Calculated properties

Within HSE06, nickel hexathiohypodiphosphate (NiPS$_{3}$) (C2/m) is found to have a computed direct band gap of 3.01 eV. In experiments on it, the optical gap is 1.8 eV (roughly, the onset of absorption above weak d–d peaks, between 10 and 400 K, by spectroscopic ellipsometry, on a single crystal).
Within r2SCAN, La6AgGa2 (Immm) is found to have a net magnetization of 0.046 T and a P(E$_{F}$) of 20 %.
Within r²SCAN and r²SCAN+rVV10, Nb2 Se9 (C2/c) is found to have a low-frequency dielectric constant of 12.
Within Stillinger-Weber (force field), wurtzite zinc monosulfide (wurtzite-type initial configuration) is found to have a ΔE relative to P3m1 of 0.00 meV atom⁻¹.
Holes in Cu2O (Pn-3m) was studied in HSE06 + SOC, where its S (600 K, doping 1e+18 cm⁻³) equals 681 uV/K, its S (600 K, doping 1e+19 cm⁻³) equals 485 uV/K, its S (600 K, doping 1e+20 cm⁻³) equals 305 uV/K and its S (600 K, doping 1e+21 cm⁻³) equals 178 uV/K.
cubic Y2O3 (Ia-3) was studied in r2SCAN, where its pressure coefficient of the highest-frequency mode equals 5.3 cm-1/GPa, its −∂ln ν/∂ln V for the topmost phonon mode equals 1.33, its minimum mode Grüneisen parameter γ$_{min}$ (ω ≥ 50 cm-1) equals -0.9 and its elastic bulk modulus equals 149 GPa. Measurements on it find a bulk modulus of 148.9 GPa (polycrystal, 99.7% dense, ultrasonic).
Within r2SCAN, MnAmOTe2 (C2/m) is found to have a Fermi-level DOS projected onto Mn 3d orbitals (per eV per Mn atom) of 0.27, a Fermi-level DOS projected onto Am 6d orbitals (per eV per Am atom) of 0.10, a Fermi-level DOS projected onto Am 5f orbitals (per eV per Am atom) of 1.83, a Fermi-level DOS projected onto O 2p orbitals (per eV per O atom) of 0.24, a Fermi-level DOS projected onto Te 5s orbitals (per eV per Te atom) of 0.018 and a Fermi-level DOS projected onto Te 5p orbitals (per eV per Te atom) of 0.47.
hafnium(IV) sulfide (HfS$_{2}$) (R$\bar{3}$m) was studied in rev-vdW-DF2, where its V/N equals 23 Å^3/atom.
antiperovskite Ce$_{3}$InC was studied in r2SCAN, where its bulk elastic modulus equals 57 GPa.
AgOCN (P21/m) was studied in r²SCAN+rVV10, where its energy offset between the first and second valence bands equals 0.19 eV.
Within HSE06, sulfur impurity on the Si site at an abrupt Si(110)/SiO$_{2}$ interface (1.59×10¹⁴ cm⁻²) (remark: another sort of site lies lower; an idealized interface; this method failed its lab check) is found to have an impurity energy at the interface relative to the Si interior of -2.07 eV and a ΔV$_{dopant}$ (electron energy, SiO$_{2}$ − Si) of -0.54 eV.
Ga2 In1 Ti5 (I4/mcm) was studied in r2SCAN, where its density of states at the Fermi level equals 0.53 per eV per atom.
Within r²SCAN + SOC, As2 Yb1 Zn2 (P$\bar{3}$m1) (remark: The undoped crystal's own electrons and holes change the coefficient by 10 μV/K or more up to 10²¹ per cm³ at 300 K, up to 10²¹ at 600 K and up to 10²¹ at 900 K, and the second set's often at heavier doping and lower temperature too. Those values, of which some even have their sign reversed, hang on the overlap, and on giving electrons and holes the same relaxation time. r2SCAN can close a real gap. HSE06 gives these bands a gap of 0.55 eV; The holes are so heavy that they may hop rather than move in bands, which the calculation assumes) is found to have a Seebeck tensor component S$_{aa}$ at 300 K without doping of -53 uV/K, a Seebeck tensor component S$_{aa}$ at 600 K without doping of -76 uV/K, a Seebeck tensor component S$_{aa}$ at 900 K without doping of -85 uV/K, a S$_{c}$ (undoped, 300 K) of -25 uV/K, a S$_{c}$ (undoped, 600 K) of -44 uV/K and a S$_{c}$ (undoped, 900 K) of -42 uV/K.
Ge1 In1 O6 Sb1 (P312) was studied in r2SCAN, where its computed band gap E$_{g}$ equals 2.4 eV.
Sr2CaZn6 (P6/mmm) was studied in r2SCAN, where its Zn 3d electron count per atom (filled states) equals 10 and its centroid of the occupied Zn 3d PDOS (E$_{F}$ = 0) equals -7.35 eV.
Within HSE06+BSE, C$_{10}$H$_{6}$Ga$_{2}$F$_{4}$N$_{4}$ (C2/m) (under uniaxial strain of +3% in the [001] direction) is found to have a binding energy of the lowest zero-momentum exciton of 1.505 eV, a first bright exciton energy E$_{X}$ of 3.635 eV and a n at 589 nm including e–h interaction of 1.841.
Y4Zn3In (R-3m) was studied in r2SCAN (remark: metallic, and in good metals electrons carry most of the heat), where its ratio of bulk modulus to shear modulus equals 1.72, its P-wave velocity V$_{P}$ equals 4.42 km s⁻¹, its shear-wave speed c$_{s}$ equals 2.53 km s⁻¹, its mean acoustic wave velocity equals 2.81 km s⁻¹, its T$_{Debye}$ equals 292 K and its theoretical minimum κ$_{L}$ equals 0.64 W/(m·K).
As1 Cs1 H2 (Pmmn) was studied in r²SCAN+rVV10, where its computed band gap E$_{g}$ equals 1.9 eV.
Au2 Zr1 (Cmmm) was studied in PBEsol, where its calculated density equals 14.91 g cm⁻³, its mean NN distance equals 2.751 Å, its a-axis lattice constant equals 4.677 Å, its unit cell dimension b equals 8.090 Å, its c equals 2.856 Å and its avg. NN distance at the Zr site (14 neighbors) equals 3.025 Å.
Au1 Si3 Sr2 (Fmmm) was studied in r2SCAN, where its ρλ figure of merit along the worst transport axis equals 142 ×10⁻¹⁶ Ω m².
CdZn2In2O6 (R3m) was studied in PBEsol, where its average electron effective mass equals 0.12 m₀.
the hexagonal niobium nitride (10$\bar{1}$0)/orthorhombic strontium zirconate (101) contact, lattice match 3 was studied in r²SCAN+rVV10 with HSE06 band edges (remark: this method failed a lab check: a barrier's change between two metals on one substrate), where its n-SBH equals 2.59 eV and its p-SBH equals 2.72 eV.
O4 Pt1 Si1 (P2/m) was studied in AM05, where its lowest ω$_{opt}$(Γ) (< 0 if imaginary) equals 144.4 cm-1.
Within r2SCAN, La2Pt4Ga5 (Fmmm) is found to have a density of states at the Fermi level with spin-orbit coupling of 0.31 per eV per atom.